{"compound": "Ni3Pd2GeSi3(010) slab", "space_group": "Amm2", "system": "16.1 Å thick", "method": "r²SCAN", "E_vac − E_F [eV]": 4.82}
{"compound": "ZnPtRhNb", "space_group": "I-4m2", "method": "r²SCAN", "average net Bader charge per Nb atom [e]": 1.47, "average net Bader charge per Rh atom [e]": -0.63, "average net Bader charge per Pt atom [e]": -1.12, "average net Bader charge per Zn atom [e]": 0.28}
{"compound": "CdDyCsSe3", "space_group": "Cmcm", "measured": "density 5.755 g/cm³ (orthorhombic, 153 K, X-ray density)", "method": "HSE06", "density [g/cc]": 5.52, "E_compound − E_competing phases [meV atom⁻¹]": -5}
{"compound": "amorphous Zn62Ga17Si12In9 oxide", "method": "r²SCAN+rVV10", "remark": "a learned potential made the glass", "density [g/cc]": 5.247, "Young's modulus [GPa]": 93.188, "mean cationic coordination number ⟨CN⟩": 4.348, "average bond length [Å]": 1.947, "ΔE_form [eV/atom]": -1.892}
{"compound": "FeVNb", "space_group": "Imma", "method": "r²SCAN", "largest Nb–ligand distance in the first coordination shell [Å]": 3.052}
{"compound": "Sr3Sb", "space_group": "Pnma", "method": "r²SCAN+rVV10", "site-resolved magnetic moment (Sb) [Bohr magnetons]": 0.04}
{"compound": "Cu2Pd5NiMg8", "space_group": "P2/m", "method": "EAM (force field)", "atomic volume [Å³/atom]": 17.7}
{"compound": "Ag5LaF8", "space_group": "I-4m2", "system": "electron transport", "method": "HSE06 + SOC", "Seebeck coefficient at 600 K and a carrier concentration of 1e+18 cm⁻³ [uV/K]": -506, "Seebeck coefficient at 600 K and a carrier concentration of 1e+19 cm⁻³ [uV/K]": -310, "Seebeck coefficient at 600 K and a carrier concentration of 1e+20 cm⁻³ [uV/K]": -133}
{"compound": "Al2Zn3Sr", "space_group": "P6/mmm", "method": "r²SCAN", "interband contribution to ε_2 at 3 eV": 13, "interband contribution to ε_2 at 5 eV": 3.7}
{"compound": "corundum (Al2O3)", "measured": "formation enthalpy -1675 kJ/mol (298.15 K)", "method": "r²SCAN", "E_form [eV/atom]": -3.29}
{"compound": "Fe3Mg2P", "space_group": "R-3m", "method": "r²SCAN", "plasma frequency [eV]": 2.60, "√⟨v_F²⟩ [×10⁵ m/s]": 2.26, "figure of merit ρ_0λ [×10⁻¹⁶ Ω m²]": 17.9, "lowest Drude plasma frequency [eV]": 2.36, "maximum plasma frequency [eV]": 2.71, "product of bulk resistivity and mean free path (ρ_0λ) along the optimal axis [×10⁻¹⁶ Ω m²]": 15.9}
{"compound": "VP2O7", "space_group": "P21/c", "method": "r²SCAN+U", "effective valence band density of states (300 K) [cm^-3]": 1.9e+20, "energy offset ΔE to the next same-spin valence band [eV]": 0.01, "depth of the opposite-spin valence-band top below the VBM [eV]": 1.13}
{"compound": "SrSn2", "space_group": "R-3m", "method": "r²SCAN", "N_4d(E_F) of Sr in states/(eV·Sr atom)": 0.21, "N_5s(E_F) of Sn in states/(eV·Sn atom)": 0.014, "N_5p(E_F) of Sn in states/(eV·Sn atom)": 0.059}
{"compound": "IrBe5", "space_group": "F-43m", "method": "r²SCAN", "interstitial electron count per f.u.": 2.69}
{"compound": "MnInBF6", "space_group": "C2", "method": "r²SCAN+U", "density of states effective mass for electrons [m_0]": 0.61, "effective conduction band density of states (300 K) [cm^-3]": 1.2e+19, "ΔE to next CB (same spin) [eV]": 0.90, "separation between E_c↑ and E_c↓ [eV]": 0.03, "valence-band hole effective mass [m_0]": 4.0, "density-of-states mass m_d* for holes [m_0]": 4.4}
{"compound": "Pb2O3(100) slab", "space_group": "P21/c", "system": "Pb termination above O and O", "method": "r²SCAN", "calculated forbidden gap width at the crystal surface [eV]": 1.41}